Computed values

Crystal; Symmetry; System; Functional; Remark; Result; lab value
Ag2MgGeS4; I-4; electrons; r²SCAN + SOC; -; "thermopower at room temperature for a doping level of 1e+18 cm⁻³ -306 uV/K; thermopower at room temperature for a doping level of 1e+19 cm⁻³ -131 uV/K; thermopower at room temperature for a doping level of 1e+20 cm⁻³ -36 uV/K"; -
Nb6Sn5; #71; -; r2SCAN; -; heat of formation -0.18 eV per atom; -
TlCa3I8; #166; -; r²SCAN+rVV10; -; "optical absorption per unit volume of a small spherical particle in water between 400 and 700 nm 4.2 μm²/μm³; optical absorption per unit volume of a small spherical particle in water between 700 and 1350 nm 2.7 μm²/μm³"; -
MgNi6Si4; #187; -; r2SCAN; -; "electron occupation of the 3d subshell per nickel atom 8.9; mean energy of the filled nickel 3d states measured from the Fermi level -2.78 eV; electron occupation of the 3p subshell per silicon atom 3.2; mean energy of the filled silicon 3p states measured from the Fermi level -4.66 eV"; -
La2UN4; #55; -; r2SCAN; -; "energy above the convex hull 0.0 meV per atom; cohesive energy per atom 6.34 eV per atom; ρ 8.37 g/cc; formation enthalpy with spin-orbit coupling -1.728 eV per atom"; -
La3CuGeS7; #173; point defect Zr_La, growth conditions giving the lowest defect formation energy; r²SCAN with HSE06 band edges; further charges may be stable; formation energy with the Fermi level at midgap 0.99 eV; -
zinc-blende BN (110)/tetragonal MgF2 (100) interface; -; -; r²SCAN+rVV10 with HSE06 band edges; -; "VBO (BN relative to MgF2) 5.34 eV; CBO (BN relative to MgF2) 1.50 eV"; -
MnAlW2O8; #7; -; r²SCAN+U; -; bulk modulus B0 186 GPa; -
amorphous Ge46As11Se31S12; -; -; r²SCAN+rVV10; a learned potential made the glass; "mean Born effective charge of arsenic -0.48 e; mean Born effective charge of germanium 2.01 e; mean Born effective charge of sulfur -2.34 e; mean Born effective charge of selenium -1.94 e"; -
C12H19N5O2; #2; -; r²SCAN+rVV10; -; "elastic constant C24 -1.9 GPa; elastic constant C25 1.8 GPa; elastic constant C26 1.9 GPa; elastic constant C34 -1.0 GPa; elastic constant C35 3.0 GPa; elastic constant C36 -0.2 GPa"; -
β-Ca3N2; -; -; r2SCAN; -; "average partial charge on calcium by Bader partitioning 1.38 e; average partial charge on nitrogen by Bader partitioning -2.07 e"; -
CdHg2SeTe2(100) surface; #44; film thickness 9.0 Å; HSE06; -; calculated band gap 1.31 eV; -
Si27As4(310) surface; #217; -; r2SCAN; may be polar; surface energy per unit area 1.51 J m-2; -
Zr2TaCo2; #71; -; r2SCAN; -; average volume per atom 16.9 Å^3/atom; -
Sr2CoZrO6; #225; -; r²SCAN+U; -; calculated smallest valence-to-conduction band separation at the same k-point 1.35 eV; -
TiCl3; #12; -; r²SCAN+U+rVV10; -; calculated band gap 1.73 eV; -
NbNi2Pt2; C2/c; -; r2SCAN; -; "interband contribution to ε2 at 0.5 eV 82; interband contribution to ε2 at 0.75 eV 66; interband contribution to ε2 at 1 eV 54; interband contribution to ε2 at 1.25 eV 41; interband contribution to ε2 at 1.5 eV 35; interband contribution to ε2 at 2 eV 35"; -
Mg2Sc2MoWO8; #12; -1.5% axial strain in the [010] direction; r2SCAN; not the ground state; lowest q = 0 optical phonon frequency ν_opt (minus sign if imaginary) -267.0 cm⁻¹; -
Co2CrS4; #111; -; LDA; doubtful: it relaxed to a cell whose proportions differ from the given one's by over 8%; magnetization M 0.00 μB per atom; -
Pb2Al2Si2O9; #60; -; r2SCAN; -; "electric field gradient (EFG) Vzz at lead nuclei 27.1 ×10²¹ V/m²; EFG asymmetry parameter η at the Pb site 0.33; electric field gradient (EFG) Vzz at silicon nuclei 2.54 ×10²¹ V/m²; EFG asymmetry parameter η at the Si site 0.25"; -
a-Ge23Sb11Se42S24 (at.%); -; -; r²SCAN+rVV10; a learned potential made the glass; "harmonic phonon specific heat at 500 K 0.342 kJ/(kg K); harmonic phonon specific heat at 600 K 0.345 kJ/(kg K)"; -
antiperovskite Sr3NSb; -; -; HSE06; -; calculated band gap 0.95 eV; optical gap = 1.15 eV (at an unstated temperature, by diffuse reflectance, on a powder)
TaFeGe; #62; ISPIN = 1; r2SCAN; -; heat of formation -0.17 eV per atom; -
Y4PdPS2; #10; -; r2SCAN; -; electronic DOS at the Fermi energy 0.45 per eV per atom; -
Ta3NbAl12; #229; -; LAK; doubtful: it includes the strain energy of another functional's geometry; heat of formation -0.23 eV per atom; -
V2Sn(100) surface; #139; film thickness 8.1 Å; HSE06; doubtful: it includes the strain energy of another functional's geometry; surface energy per unit area 2.06 J m-2; -
Hg3Te2IBr; #12; -; r²SCAN+rVV10 shifted to the HSE06 gap; -; "calculated excess of the optical onset over the energy gap 0.41 eV; direct absorption onset at α = 10 μm⁻¹ 2.87 eV; direct optical absorption coefficient α at λ = 589 nm 0.00 per μm; ideal solar cell efficiency for a 0.5 μm thick absorber with direct absorption only 11.6 %"; -
ScZr3F15; #167; -; HSE06; -; calculated band gap 7.89 eV; -
tetragonal SrMoO4 (001)/orthorhombic La2TiO5 (100) interface; -; -; r²SCAN+rVV10 with HSE06 band edges; -; "VBO (SrMoO4 relative to La2TiO5) -1.34 eV; CBO (SrMoO4 relative to La2TiO5) -1.26 eV"; -
TeSe2; Cmmm; -; r²SCAN+rVV10; -; DOS(EF) (with SOC) 0.14 per eV per atom; -
Sm3Ir3Zn; #63; -; isotropic Eliashberg theory in r²SCAN; -; isotropic Eliashberg Tc (r2SCAN) 2.6 K; -
Cs2MgMnBr6; #166; -; HSE06; -; calculated smallest valence-to-conduction band separation at the same k-point 4.21 eV; -